Calculated properties

compound	symmetry	system	functional	remark	atomic volume [Å³ per atom]	measured
ordered CuIn0.5Al0.5O2	P2/m	at 4.5 GPa	PBEsol+D3(BJ)	-	11.2	-
SrAuAs (strontium gold arsenide)	P-6m2	at 1.5 GPa	DFT (r2SCAN)	-	24.3	-
Al1 Mg2 O6 Sb1	R3	-	DFT (r2SCAN)	-	10.0	-
SrPt2CuSi2	P-3m1	-	DFT (r2SCAN)	-	18.2	-
Ba5 Bi2 O1 S1	P4/mmm	-	SevenNet-0+D3(BJ) (machine-learned potential)	-	37.3	-
Hf4N3	R-3m	-	DFT (PBEsol)	-	13.0	-
TaW3 intermetallic	Immm	-1.5% (100) biaxial strain	PET-OMAD-S (machine-learned potential)	-	15.9	-
Se3 Ta1 Te1 Zr1	P3m1	at 4 GPa	r²SCAN+rVV10	-	23.0	-
Ba6Sr2Au intermetallic	Fm-3m	-	DFT (r2SCAN)	-	59.9	-
ZrCl3 (zirconium chloride)	P63/mcm	-	rVV10	-	26.3	ZrCl3 (C2/m): volume 40.84 Å³/atom (diffraction)
Na3Dy2AcTe6 (sodium dysprosium actinium telluride)	C2/m	-	r²SCAN+rVV10	-	32.7	-
CdI2-type HfS2	-	-	PET-MAD-S 1.6+D3(BJ) (machine-learned potential)	-	22.4	-
Rb2Mn2USe6	C2/m	-	r²SCAN+rVV10	-	28.9	-
Y2GaPb5 intermetallic	P4/mmm	-	DFT (r2SCAN)	-	27.2	-
MgZrF6 (magnesium zirconium fluoride)	R-3	-	TM	doubtful: it relaxed to a cell whose proportions differ from the given one's by over 8%	13.2	-
Cs2LiCeCl6 elpasolite	-	-	r²SCAN+U	-	30.5	-
IrGa2 intermetallic	Fm-3m	-	r²SCAN+rVV10	-	16.8	IrGa2 (Cmcm): volume 15.32 Å³/atom (diffraction)
rock-salt PbSe	Fm-3m	-	DFT (r2SCAN)	-	29.4	volume 28.45 Å³/atom (120 K, diffraction)
gamma-PbGe4O9	-	uniaxially strained by +3.6% along [100]	PET-MAD-S 1.6 (machine-learned potential)	-	13.0	unstrained PbGe4O9 (C2): volume 12.59 Å³/atom (diffraction)
LuIr intermetallic	P63/mmc	uniaxially strained by -1.2% along [0001]	r²SCAN+D3(BJ)+SOC	-	21.3	unstrained LuIr (Pm-3m): volume 18.50 Å³/atom (diffraction)
H1 S1 Sc1	P-6m2	-	WC	-	12.0	-
Cu1 La4 O1 P4	Cm	-	r²SCAN+rVV10	-	23.4	-
Cu4WO5 (copper tungsten oxide)	Cm	-	DFT (r2SCAN)	-	13.1	-
Ba8W3Re2O24 (barium tungsten rhenium oxide)	R-3m	-	DFT (r2SCAN)	-	14.7	volume 14.64 Å³/atom (diffraction)